{"formula": "silver copper titanium oxide (AgCu3Ti4O12)", "sg": "Im-3", "xc": "DFT (r2SCAN)", "density [g/cm³]": 5.64, "energy above competing phases [meV/atom]": 50, "cohesive energy [eV/atom]": 5.57, "states at Fermi level [per eV per atom]": 0.13}
{"formula": "C5H11MnNO6", "sg": "Cc", "xc": "r2SCAN+U+rVV10", "quadrupole coupling size (Mn) [MHz]": 5.14, "highest NQR line (Mn) [MHz]": 1.36}
{"formula": "8H-SiC", "case": "at 6 GPa", "experiment": "SiC (8-layer polytype, P63mc) at ambient pressure: volume 10.34 Å³/atom (diffraction)", "xc": "PET-MAD-S 1.6 (machine-learned potential)", "volume [Å³ per atom]": 10.1}
{"formula": "CsMnIO6", "sg": "P312", "xc": "r2SCAN shifted to the HSE06 gap", "refractive index at 589 nm (across c)": 1.98, "refractive index at 589 nm (along c)": 1.81}
{"formula": "Ca2Pt2Pb", "sg": "Fdd2", "case": "neutral Pt vacancy", "xc": "DFT (r2SCAN)", "change of the net moment by a vacancy [μB]": 0.00}
{"formula": "silver scandium sulfide (AgScS2)", "sg": "P-3m1", "xc": "HSE06 + SOC", "undoped Seebeck coefficient (a, 900 K) [μV/K]": 26, "undoped Seebeck coefficient (c, 900 K) [μV/K]": 513}
{"formula": "GaPO4", "sg": "C222_1", "case": "electron carriers", "xc": "HSE06 + SOC", "Seebeck coefficient at 600 K (doping 1e+18 per cm³) [μV/K]": -500, "Seebeck coefficient at 600 K (doping 1e+19 per cm³) [μV/K]": -304, "Seebeck coefficient at 600 K (doping 1e+20 per cm³) [μV/K]": -128}
{"formula": "K2FeIO6", "sg": "Fm-3m", "xc": "DFT (r2SCAN)", "magnetic moment [μB per atom]": 0.00}